According to RPA@r²SCAN, NaLiSrSiO₄ [I-4, #82] has a formation energy of -2.85 eV/atom.
According to r²SCAN+rVV10, LaTaON2 [Ima2] has a formation energy of -2.28 eV/atom.
According to r²SCAN, Eu₃Cu₂Se₄ [P3, #143] has a formation energy of -1.52 eV/atom.
At the r²SCAN level, MnFeGa [P6₃/mmc, #194] shows a formation energy of -0.15 eV/atom.
At the HSE06 level, ZrNb₂Pd₃Zn₆ [Imm2, #44] shows a formation energy of -0.35 eV/atom.
At the MACE-MPA-0 (machine-learned potential) level, MgBi₂O₆ [P-31m, #162] shows a formation energy of -1.32 eV/atom.
At the HSE06 level, Ga₄Al₂Sb₃P₃ [P3m1, #156] shows a formation energy of -0.30 eV/atom.
At the GAM level, orthorhombic PtSi [Pnma] (remark: doubtful: it includes the strain energy of another functional's geometry) shows a formation energy of -0.62 eV/atom. As measured, it has a formation enthalpy of -120 kJ/mol (298.15 K).